Simulation summary

| Crystal | Space group | Theory | Remark | Result | expt. |
|---|---|---|---|---|---|
| Hf3Ti2Sn | Cmmm | r²SCAN | - | size of the spin moment per titanium atom with spin-orbit interaction included 0.85 μB | - |
| Ca2TiPt4Ge3 | P-4m2 | r²SCAN | - | calculated Eg^SOC 0.00 eV | - |
| CsDyS4 | P4/nbm | r²SCAN+rVV10 | - | shortest S–S distance 2.11 angstrom; minimum Dy–S interatomic distance 2.84 angstrom; minimum Cs–S interatomic distance 3.56 angstrom | - |
| La6SbP4 | Cmcm | r²SCAN+rVV10 | - | energy above the ground-state hull 0.0 meV/atom; E_coh per atom 5.49 eV/atom; density 5.45 g/cm³; SOC-corrected formation energy -1.643 eV/atom | - |
| Bi3O6Sc | No. 148 | HSEsol | - | magnetization M 0.00 μB per atom | - |
| CrMg2Zr | No. 12 | r²SCAN | - | atomic volume 20.4 Å^3/atom | - |
| C5H9N3O | No. 14 | r²SCAN+rVV10 | - | energy above the ground-state hull 201 meV/atom; E_coh per atom 4.45 eV/atom; density 1.48 g/cm³ | - |
| Ni2Si on Ge(001) | - | r²SCAN | - | specific interface energy γi 1.30 J/m^2 | - |
| crystalline AlTa electrode on a-ZrO2 | - | r²SCAN | a learned potential made the glass; this method failed its lab check | effective work function 3.820 eV | - |
| monoclinic O3Sm2 | - | r²SCAN | - | atomic volume 14.9 Å^3/atom | volume 14.97 Å³/atom (diffraction) |
| CaCdSi | P4/nmm | PBEsol | - | atomic volume 22.4 Å^3/atom | - |
| BiSBr | Pnma | r²SCAN+rVV10 | - | minimum Bi–S interatomic distance 2.66 angstrom; minimum Bi–Br interatomic distance 3.03 angstrom | - |